Simulation summary

Formula  Symmetry  Case  Functional  Remark  Result  measured
PoSeS  No. 11  -  r²SCAN+rVV10 shifted to the HSE06 gap  -  static refractive index n(0) 4.00; ε∞ 16.0; refractive index at 589 nm 5.49; optical birefringence (λ → ∞) 0.451; birefringence Δn at 589 nm 1.425; direct absorption edge (α = 1 μm⁻¹) 1.43 eV  -
perovskite-type HoRh3B  -  -  r²SCAN  -  total magnetization excluding 4f moments 0.50 μB per formula unit; magnetic polarization J with 4f moments omitted 0.080 T; degree of spin polarisation at the Fermi energy in per cent (4f moments omitted) 4  -
WPt2Cu  No. 123  +0.75% biaxial strain in the (100) plane  r²SCAN  -  c-axis length 7.496 Å; theoretical density 18.25 g/cm³; average distance from each atom to its closest neighbor 2.703 Å; minimum first-shell coordination distance d_min of Cu 2.689 Å; distance from Cu to its farthest first-shell neighbor 2.800 Å; lattice strain Δd/d0 of the (100) planes -0.562 %  -
Ru2Al2Ge  No. 164  -  GGA-PBEsol  -  lowest optical-branch frequency at the BZ center (negative for an imaginary mode) 102.0 cm-1  -
BaSnTeO6  No. 163  -  r²SCAN  -  root-mean-square displacement of Ba along one axis at 298 K 0.096 Å; root-mean-square displacement of Sn along one axis at 298 K 0.075 Å; root-mean-square displacement of Te along one axis at 298 K 0.070 Å; root-mean-square displacement of O along one axis at 298 K 0.096 Å  -
C10H12MnN2O8S2  No. 14  -  r²SCAN+rVV10  -  rate of change of the band gap with pressure -72.3 meV/GPa; calculated V(dE_g/dV) 1.46 eV; calculated change in the smallest direct energy gap per unit volumetric strain 2.28 eV; volume scaling exponent of the magnetic moment -0.01; bulk modulus B 20.1 GPa  -
Zr2NiRuBi2  No. 122  mobile holes (h⁺)  r²SCAN with spin–orbit coupling  The undoped crystal's own electrons and holes change the coefficient by 10 μV/K or more up to 10¹⁸ per cm³ at 600 K and up to 10¹⁹ at 900 K, and the second set's often at heavier doping and lower temperature too. Those values, of which some even have their sign reversed, hang on the gap, and on giving electrons and holes the same relaxation time. HSE06 gives these bands a gap of 0.67 eV  (PF/τ)_max (300 K, abs(S) ≥ 100 μV/K) 11 ×10¹⁰ W/(m K² s)  -
TlCrAsO6  No. 5  -  r²SCAN with spin–orbit coupling  -  orbital magnetic moment of chromium with spins along the b axis -0.034 μ_B  -
MgPd8Sn2  No. 71  -  r²SCAN  -  electronic density of states at the Fermi level N(EF) 0.32 per eV per atom  -
Ruddlesden-Popper Sr2TiO4  -  native strontium interstitial (Sr(i))  r²SCAN with HSE06 band edges  further charges may be stable  (+2/+1) defect level above the top of the valence band 3.50 eV; (+2/+1) defect level below the bottom of the conduction band 0.02 eV; (+1/0) defect level above the top of the valence band 3.52 eV; (+1/0) defect level below the bottom of the conduction band 0.00 eV  -
LuBiO3  No. 62  oxygen monovacancy (V(O)), site 8d at 0.18 0.56 0.67  r²SCAN with HSE06 band edges  further charges may be stable  (+2/0) defect level above the top of the valence band 2.07 eV; (+2/0) defect level below the bottom of the conduction band 1.89 eV  -
BaIr2Cu  No. 160  (0001) face, Cu-terminated, with Ir beneath  r²SCAN  -  WF 5.29 eV  -
Li2In2GeSe6  No. 9  -  r²SCAN+rVV10 shifted to the HSE06 gap  -  b-axis refractive index at 589 nm 2.59; refractive index at 589 nm in a direction 16° from the a axis 2.65; n (λ = 589 nm, E at 36° to c) 2.68  -
LaSmCr2O8  No. 119  -  r²SCAN+U  -  heat of formation -2.77 eV per atom  -
cubic perovskite SrFeO3  Pm-3m  spins up-up-down  LDA  -  calculated electronic band gap 0.00 eV  SrFeO3 (Pm-3m): band gap = 0.0 eV (film, ellipsometry)
BaWN3  No. 5  -  r²SCAN shifted to the HSE06 gap  -  calculated blueshift of the absorption onset from the bandgap 0.65 eV; direct absorption edge (α = 10 μm⁻¹) 2.41 eV; direct absorption coefficient at 589 nm 0.00 per μm; limiting efficiency of a 0.5-micrometre-thick solar cell based on the direct absorption spectrum 11.4 %  -
YMnRhGe2  No. 119  -  r²SCAN  -  volume scaling exponent of the magnetic moment 0.61; bulk modulus B 120 GPa  -
HfNiGe  No. 216  -  r²SCAN  -  shear modulus G 92.9 GPa; Young modulus 233 GPa; Poisson's ratio 0.25; theoretical density 10.4 g/cm³; bulk modulus B 157 GPa; elastic anisotropy (universal index) 0.01  -
Ca5MnO6  No. 12  -  r²SCAN+U  -  calculated electronic band gap 3.49 eV  -
YPbH  No. 187  -  r²SCAN  -  average Y Bader charge 1.68 e; average Pb Bader charge -0.93 e; average H Bader charge -0.75 e  -
Pt3Cu4Zn  Immm  -  r²SCAN  -  CIE L* 85; colour parameter a* 0.00; color parameter b* 4; C* value in CIELAB color space 4  -
HfZrCS  No. 186  -  r²SCAN  -  elastic stiffness C11 325 GPa; elastic stiffness C12 91.8 GPa; elastic stiffness C13 107 GPa; elastic stiffness C33 341 GPa; elastic stiffness C44 145 GPa  -
delafossite CuAlO2  No. 166  +0.8% uniaxial strain along [11-20]  HSE  -  calculated smallest valence-to-conduction band gap at the same k-point 4.007 eV  -
Mg2ZnSeS2  No. 36  -  r²SCAN with spin–orbit coupling  -  depth of the split-off band below the valence-band maximum 0.20 eV; spin splitting of the valence band 0.00 meV; energy separation of the spin-split conduction bands 0.00 meV  -